Computed values

Compound, Space group, System, Functional, Remark, Result, expt.
La9Sb16Br3, P6_3/m, -, r²SCAN+rVV10, -, energy above hull 0.0 meV/atom; cohesive energy 4.37 eV/atom; density 6.68 g/cm³; formation energy with spin-orbit coupling -1.252 eV/atom, -
carbon disulfide, Pa-3, "+1.6% equibiaxial strain in (001), other strain components zero", rev-vdW-DF2, -, calculated band gap 3.05 eV, -
Hf20.2Si6.2Al5.1Ti2.7O65.8 glass, -, -, r²SCAN+rVV10, a learned potential made the glass, density 7.008 g/cm³; Young's modulus 134.878 GPa; mean coordination of the cations 5.652; mean bond length 2.001 Å; formation energy -3.470 eV/atom, -
BiCdSrF, P4/nmm, -, r²SCAN+rVV10 shifted to the HSE06 gap, -, calculated onset above band gap 0.06 eV; onset of direct absorption at 10 per μm 2.12 eV; direct absorption at 589 nm 9.3 per μm; efficiency of an ideal solar cell 0.5 μm thick by direct absorption 29.1 %, -
Ti3HfN, Pmn2_1, -, r2SCAN meta-GGA, -, nearest neighbours (Ti–N) 2.07 Å; nearest neighbours (Hf–N) 2.20 Å, -
GaAlN2, Pmc21, "N vacancy, site 2b at 0.5 0.34 0.87", DD-RSH-CAM, further charges may be stable, transition level above valence band (0/-1) 4.65 eV; transition level below conduction band (0/-1) 0.37 eV, -
ordered Hf0.5Zr0.5O2, Pc, "titanium–yttrium complex (Ti_Hf–Y_Zr), ordered alloy phase", HSE06 hybrid DFT, the host may rearrange around Ti_Hf–Y_Zr(+1); shallow levels aren't counted, highest stable charge 1 e, -
PdCu2LiCl6, P1, -, r2SCAN meta-GGA, -, energy of formation -0.92 eV per atom, -
Ga2Zn15Ba2, R-3m, -, r2SCAN meta-GGA, -, quadrupole coupling size (Ga) 21.6 MHz; highest NQR line (Ga) 10.8 MHz, -
YCBr, C2/m, -, r²SCAN+rVV10, -, interband ε2 (3 eV) 2.0; interband ε2 (5 eV) 1.5, -
Ru4Nb3Ge, R-3m, -, r2SCAN meta-GGA, -, field gradient Vzz (Ge) -1.78 ×10²¹ V/m²; field gradient's asymmetry (Ge) 0.00; quadrupole coupling size (Ge) 8.44 MHz; highest NQR line (Ge) 1.41 MHz, -
monoclinic zinc diarsenide, -, -, r²SCAN+D3, -, lattice constant a 9.223 Å; lattice constant b 7.638 Å; lattice constant c 7.965 Å; cell angle β 102.47 degrees, "a = 9.287, b = 7.691, c = 8.01 Å (X-ray diffraction, on the paper's own axes)"
AuRbS, Cmcm, -, GW (G0W0 from r²SCAN), -, calculated smallest direct gap 3.487 eV, -
Ga0.733Ru0.267P, F-43m, random mixed crystal, r2SCAN meta-GGA, -, mean nearest neighbour distances (Ga–P) 2.36 Å; mean nearest neighbour distances (Ru–P) 2.26 Å, -
C7H15NO3, P21, -, HSE06 hybrid DFT, -, calculated band gap 6.86 eV, -
AuCu4, I4/m, -, AM05, -, energy of formation -0.03 eV per atom, -
NbMg3N3, Cmcm, -, HSE06 hybrid DFT, -, mean electron mass 0.05 electron masses, -
mullite-type Al4Bi2O9, -, hydrogen interstitial (H_i), r²SCAN with HSE06 band edges, -, transition level above valence band (+1/-1) 3.22 eV; transition level below conduction band (+1/-1) 0.88 eV, -
In4La3Ge, I4/mcm, -, r2SCAN meta-GGA, -, nearest neighbours (In–In) 2.93 Å; nearest neighbours (La–Ge) 3.04 Å, -
aluminogermanate sodalite Al3Li4Ge3O12I, -, evaluated at temperature T = 600 K, r2SCAN meta-GGA, -, frequency below which heat is carried in 100 nm grains (50%) 72 cm-1; frequency below which heat is carried in 100 nm grains (90%) 162 cm-1, -
Cu2SrSe2, I4/mmm, -, r2SCAN meta-GGA, -, quadrupole coupling size (Cu) 1.17 MHz; highest NQR line (Cu) 0.584 MHz; field gradient Vzz (Se) 3.55 ×10²¹ V/m²; field gradient's asymmetry (Se) 0.00, -
Zn9Rh2Sr3, Immm, -, r2SCAN meta-GGA, -, mean Bader charge (Sr) 1.33 e; mean Bader charge (Rh) -0.87 e; mean Bader charge (Zn) -0.25 e, -
TiIn2H6, C2/m, -, rVV10, doubtful, lowest optical phonon at the zone centre (negative if imaginary) -187.6 cm⁻¹, -
hexagonal antiperovskite Ba3SbN, -, nitrogen vacancy (V_N), r²SCAN+rVV10 with HSE06 band edges, further charges may be stable, zero phonon line (hole capture at charge +1) 1.09 eV; relaxation energy (hole capture at charge +1) 0.27 eV; mean phonon energy (hole capture at charge +1) 24 meV; lower bound on the Huang Rhys factor (hole capture at charge +1) 10.9; classical barrier to nonradiative capture (hole capture at charge +1) 0.64 eV; emission peak if radiative (hole capture at charge +1) 0.83 eV, -
Dy2HgO4, C2/m, -, HSE06 hybrid DFT, 4f levels left out, calculated band gap 3.68 eV, -
lead uranate, Pbcm, "fluorine-on-oxygen substitution (F_O), Wyck. 8e, frac. coords [0.3, 0.09, 0.58]", r²SCAN with HSE06 band edges, -, transition level above valence band (+1/0) 1.63 eV; transition level below conduction band (+1/0) 1.51 eV, -
ordered CuIn0.5Ga0.5Te2, I-42m, evaluated at temperature T = 300 K, r²SCAN+rVV10, -, lattice thermal conductivity within one 100 nm grain (a) 4.5 W/(m K); lattice thermal conductivity within one 100 nm grain (b) 4.5 W/(m K); lattice thermal conductivity within one 100 nm grain (c) 3.3 W/(m K), -
diamond-cubic germanium, -, aluminum–carbon complex (Al_Ge–C_Ge), r2SCAN meta-GGA, -, binding energy (positive if they attract) (Al_Ge(-1) + C_Ge(0) → Al_Ge–C_Ge(-1)) 0.64 eV, -
PrAlO3, R-3c, -, GGA-PBE, -, lattice constant a 5.403 Å; lattice constant c 13.087 Å, "a = 5.334, c = 12.97 Å (rhombohedral, hexagonal cell)"
geikielite (magnesium titanate), R-3, -, HISS, -, calculated widest gap near the Fermi level 6.227 eV; calculated gap between filled and empty levels 6.227 eV, band gap 3.7 eV (298 K)
KYb3F10, Fm-3m, -, r2SCAN meta-GGA, -, magnetisation 0.19 T, -
ordered Sn0.5Ge0.25Si0.25, Pmm2, -, DFT-LDA, doubtful: it includes the strain energy of another functional's geometry, energy of formation 0.11 eV per atom, -